- ScAuAl [P-62m], element: Au: PBEsol, harmonic lowest Γ-point optical phonon frequency (PBEsol, negative if imaginary) 90 1/cm, PBEsol maximum zone-center phonon frequency without the nonanalytic term 312 1/cm, lowest phonon frequency at cell-doubling q-points (PBEsol, negative if imaginary) -37 1/cm, PBEsol frequency of the most unstable phonon mode (negative, or 0 if no mode is unstable) -37 1/cm, PBEsol highest phonon frequency ω_max 312 1/cm
- cubic ThBi [Fm3̄m]: PBEsol, harmonic lowest Γ-point optical phonon frequency (PBEsol, negative if imaginary) 133 1/cm, PBEsol maximum zone-center phonon frequency without the nonanalytic term 133 1/cm, lowest phonon frequency at cell-doubling q-points (PBEsol, negative if imaginary) 18 1/cm, PBEsol frequency of the most unstable phonon mode (negative, or 0 if no mode is unstable) 0 1/cm, PBEsol highest phonon frequency ω_max 133 1/cm, PBEsol mean phonon frequency ⟨ω⟩ 85 1/cm
- AgI [P63/mmc], element: Ag: PBEsol, harmonic lowest Γ-point optical phonon frequency (PBEsol, negative if imaginary) 20 1/cm, PBEsol maximum zone-center phonon frequency without the nonanalytic term 109 1/cm, lowest phonon frequency at cell-doubling q-points (PBEsol, negative if imaginary) 12 1/cm, PBEsol highest phonon frequency ω_max 116 1/cm [measured: AgI (P63mc): highest zone-centre phonon = 112 cm⁻¹ (nanostructure, Raman scattering)]